Calculated properties

SrMn₄Cm₃O₁₂ (Pm, No. 6) was studied in HSE, where its theoretical Eg equals 0.00 eV.
the holmium silver telluride HoAgTe₂ (P4̄2₁m, No. 113) was studied in HSE (remark: 4f levels left out), where its theoretical Eg equals 1.43 eV.
Cd2HgS3 (Imm2) was studied in evGW0@r2SCAN, where its theoretical Eg equals 1.50 eV.
TaGeAs (P4/nmm) was studied in LDA, where its theoretical Eg equals 0.00 eV.
Within HSE, VBSe₃ (R3̄, No. 148) is found to have a theoretical Eg of 0.00 eV.
ordered GaTe₀.₅S₀.₅ (C2/m, No. 12) was studied in HSE06+D3, where its theoretical Eg equals 1.41 eV.
Within OFR2, the gold silver silicide Au₈AgSi₂ (C2/m, No. 12) is found to have a theoretical Eg of 0.00 eV.
Ti3GaN4 (Pm-3m) was studied in r²SCAN, where its theoretical Eg equals 0.00 eV.
Within r²SCAN, In₉SnBi₂ intermetallic (P4/mmm, No. 123) ((001) in-plane biaxial strain of +1%, no out-of-plane cell relaxation) is found to have a theoretical Eg of 0.00 eV.
RbRh(SeO₄)₂ (R3̄, No. 148) was studied in HSE, where its theoretical Eg equals 3.86 eV.
Within r²SCAN, RaSrCaFeS6 (F-43m) (spins alternating (111) planes) is found to have a theoretical Eg of 0.00 eV.
ordered Si₀.₃Ge₀.₇ (I4̄m2, No. 119) (+2.4% strain along [100], no Poisson relaxation) was studied in HSE, where its theoretical Eg equals 0.79 eV.
CeAgPO (R3̄m, No. 166) was studied in HSE, where its theoretical Eg equals 1.06 eV.
the cerium aluminum plutonium oxide CeAl₂PuO₆ (C2, No. 5) was studied in r2SCAN+U, where its theoretical Eg equals 0.54 eV.
Zr₂Zn intermetallic (I4/mmm, No. 139) was studied in GGA-PBEsol, where its theoretical Eg equals 0.00 eV.
the cesium cadmium oxide Cs₂CdO₂ (I4/mmm, No. 139) was studied in WC, where its theoretical Eg equals 1.72 eV.
Within HSE, the strontium telluride SrTe₂ (C2/c, No. 15) is found to have a theoretical Eg of 0.77 eV.
Within HSE, the iron phosphide FeP₃ (P1̄, No. 2) is found to have a theoretical Eg of 1.85 eV.
Within r²SCAN, CaH4O2Br2 (C2/m) is found to have a theoretical Eg of 5.38 eV.
Within HSE, Na₂(BF₄)F (I4₁/amd, No. 141) is found to have a theoretical Eg of 8.66 eV.
Within HSE, CaAl₃(NO₂)F₁₂ (Cmcm, No. 63) is found to have a theoretical Eg of 5.65 eV.
the cerium protactinium oxide Ce₂Pa₂O₇ (Fd3̄m, No. 227) was studied in HSE, where its theoretical Eg equals 0.90 eV.
C₁₄H₁₂O₅ (P1̄, No. 2) was studied in r2SCAN+rVV10, where its theoretical Eg equals 2.81 eV.
ordered Cd₀.₅Zn₀.₅Se (I4̄2d, No. 122) was studied in r2SCAN+rVV10, where its theoretical Eg equals 1.36 eV. Measurements on Cd0.5Zn0.5Se (alloy, F-43m) find a band gap of 2.1 eV (experimental value quoted from Adachi's 2009 compilation).
Within PBE0, NaLiWO4 (I-4) is found to have a theoretical Eg of 7.35 eV.
the thallium chromium uranium sulfide Tl₂CrU₂S₆ (C2/m, No. 12) was studied in HSE, where its theoretical Eg equals 0.50 eV.
Within TPSSh, the cadmium bismuth hafnium oxide CdBi₂HfO₆ (R3, No. 146) is found to have a theoretical Eg of 3.76 eV.
Within PBEsol+D3, AgCu2SbTe4 (I-42m) (-1.5% biaxial strain in the (110) plane) is found to have a theoretical Eg of 0.00 eV.
Within HSEsol, the titanium vanadium carbide Ti₃V₂C₅ (C2/m, No. 12) is found to have a theoretical Eg of 0.00 eV.
ordered Cd₀.₂Zn₀.₈Se (I4̄m2, No. 119) (in the unit cell of PbZn₄Se₅) was studied in MS2, where its theoretical Eg equals 1.10 eV. Measurements on Cd0.2Zn0.8Se (alloy, zincblende, F-43m) find a band gap of 2.37 eV (film, 300 K, spectroscopic ellipsometry).
CsTl2NpCl8 (P-1) was studied in HSE, where its theoretical Eg equals 0.57 eV.
Zr2Ti2Ru3N7 (R3m) was studied in r²SCAN, where its theoretical Eg equals 0.00 eV.